Simulation summary

Q: What does r2SCAN+rVV10 give for Ni?
A: The compressional wave velocity vp is 6.35 km/s, the transverse sound velocity vt is 3.47 km/s and the Debye temperature TD is 522 K.
In experiments on it, the longitudinal speed of sound is 6040 m/s, or 6.04 km/s (298 K), the transverse speed of sound is 3 km/s (polycrystal, 295 K) and the Debye temperature is 456 K (bulk).

Q: What does r2SCAN+rVV10 give for an amorphous solid of 69.4% SiO2, 10.8% B2O3, 3.1% BaO, 10.4% Na2O, 6.3% K2O by moles (remark: a learned potential made the glass)?
A: The P-wave velocity VP is 4.65 km/s and the transverse speed of sound is 2.80 km/s.

Task: estimate the vdW-DF3-opt2 result for AlB2-type B2Mn.
Answer: compressional wave velocity vp 9.15 km/s, transverse sound velocity vt 5.48 km/s and Debye temperature TD 910 K
In experiments on it, the Debye temperature is 630 K (calorimetric, low temperature, acoustic modes only convention, low-temperature heat capacity).

Task: estimate the r2SCAN+rVV10 result for amorphous SiO2-B2O3-Na2O-Al2O3 (molar ratio 82.9:11.5:4.3:1.3) (remark: a learned potential made the glass).
Answer: P-wave velocity VP 5.13 km/s and transverse speed of sound 3.06 km/s

Task: estimate the r2SCAN+D3 result for AuSi3Sr (I4mm, tetragonal).
Answer: compressional wave velocity vp 4.98 km/s, transverse sound velocity vt 2.75 km/s and Debye temperature TD 340 K
Experiment gives it a Debye temperature of 410 K (polycrystal, calorimetric, low-temperature specific heat).

Task: estimate the revPBE+D3 result for Pd2Si (P-62m, hexagonal).
Answer: compressional wave velocity vp 5.48 km/s, transverse sound velocity vt 2.55 km/s and Debye temperature TD 348 K
Measurements on it find a Debye temperature of 337 K (calorimetric, low-temperature specific heat).

Q: What does LDA give for spinel CuS4V2?
A: The compressional wave velocity vp is 6.28 km/s, the transverse sound velocity vt is 3.11 km/s and the Debye temperature TD is 417 K.

Task: estimate the r2SCAN+D3 result for KTaO3 (Pm-3m).
Answer: compressional wave velocity vp 7.49 km/s, transverse sound velocity vt 4.41 km/s and Debye temperature TD 620 K
When it is measured, the Debye temperature is 594 K (cubic perovskite, from elastic constants).

Task: estimate the RPBE result for shandite-type Co3S2Sn2.
Answer: compressional wave velocity vp 4.79 km/s, transverse sound velocity vt 2.72 km/s and Debye temperature TD 355 K

Task: estimate the r2SCAN+rVV10 result for amorphous B62Ca21Si17 oxynitride with 32% N (remark: a learned potential made the glass).
Answer: P-wave velocity VP 6.25 km/s and transverse speed of sound 3.42 km/s

Task: estimate the r2SCAN+rVV10 result for amorphous Si67B19Al8Ca6 oxide (remark: a learned potential made the glass).
Answer: P-wave velocity VP 5.69 km/s and transverse speed of sound 3.35 km/s

Task: estimate the r2SCAN+rVV10 result for amorphous silicon boron calcium oxynitride (Si0.78B0.13Ca0.09O0.395N0.967) (remark: a learned potential made the glass).
Answer: P-wave velocity VP 8.55 km/s and transverse speed of sound 4.90 km/s